DFT results

## LaRu2Si2 (space group I4/mmm)
r2SCAN results
calculated band gap: 0.0 eV
measured: band gap = 0 eV (ThCr2Si2 type, a metal, no gap)

## AlN, interstitial S (Sᵢ) diffusion, -2 charge state
HSE06 results
remark: r2SCAN's barrier changed by +0.35 eV from the smaller supercell to the larger, so it may not be converged in the cell's size
migration barrier (within the (0 0 1) plane): 1.03 eV

## tetragonal LaIrGe₃ (space group I4mm, #107)
r2SCAN results
nearest neighbours (Ir–Ge): 2.41 Å
nearest neighbours (La–Ge): 3.24 Å

## tetragonal Mg₂PdIn (space group P4/mmm, #123)
LDA results
energy of formation: -0.4 eV per atom

## rhombohedral LaCuO₃
r2SCAN+U results
volume: 12 Å³ per atom
measured: volume = 11.54 Å³/atom (diffraction)

## ZnGeP₀.₇₅As₁.₂₅ (space group I-42d, #122), substitutionally disordered alloy
r2SCAN results
energy of formation: -0.2 eV per atom

## tetragonal ordered Cd₀.₂Zn₀.₈Se (space group I-4m2, #119), substitutional F impurity at the Se site, 2c lattice site at (0, 0.5, 0.25) in reduced coordinates
r2SCAN with HSE06 band edges results
transition level above valence band (+1/-1): 1.93 eV
transition level below conduction band (+1/-1): 0.18 eV

## amorphous Ge26Sb17Se57
r2SCAN results
remark: a learned potential made the glass
static dielectric constant: 17.287